When La2Mg17 (P63/mmc, 38 atoms per cell, diffraction) is measured, the unit cell volume is 951.8 Å³, or 25.05 Å³ per atom. Researchers measured Be (cubic, Im-3m, 2 atoms per cell, high-temperature phase, above 1250 C) and found that its unit cell volume is 16.58 Å³, or 8.29 Å³ per atom. When Fe2P2O7 (P-1, 11 atoms per cell, diffraction) is measured, the unit cell volume is 122.3 Å³, or 11.12 Å³ per atom. Researchers measured Co2TiSi (Fm-3m, 16 atoms per cell) and found that its unit cell volume is 189.4 Å³, or 11.84 Å³ per atom. When ThCdMo3O12 (P63/m, Z = 2, diffraction) is measured, the unit cell volume is 528.5 Å³, or 15.54 Å³ per atom. When FeCl3 (R-3, hexagonal axes, Z = 6, diffraction) is measured, the unit cell volume is 554.9 Å³, or 23.12 Å³ per atom. When MgCr2O4 (cubic normal spinel, Fd-3m, 56 atoms per cell, 300 K, powder XRD) is measured, the unit cell volume is 580.9 Å³, or 10.37 Å³ per atom. Researchers measured Na4Br2O (I4/mmm, Z = 2, X-ray diffraction) and found that its unit cell volume is 304.7 Å³, or 21.77 Å³ per atom.